Y3Au3Sb4 (space group I-43d) by r2SCAN, at 300 K with vibrations => equilibrium volume at 300 K (r2SCAN + phonons) 24.61 Å³ per atom [experiment: volume = 23.66 Å³/atom (diffraction)]
NiTb2BaO5 (space group Immm) by r2SCAN, at 300 K with vibrations => equilibrium volume at 300 K (r2SCAN + phonons) 13.92 Å³ per atom [experiment: volume = 13.90 Å³/atom (diffraction)]
GaMgEr (space group P-62m) by r2SCAN, at 300 K with vibrations => equilibrium volume at 300 K (r2SCAN + phonons) 22.07 Å³ per atom
AgCaSb (space group P6_3mc) by r2SCAN, at 300 K with vibrations => equilibrium volume at 300 K (r2SCAN + phonons) 25.54 Å³ per atom [experiment: AgCaSb (Pnma): volume = 24.75 Å³/atom (diffraction)]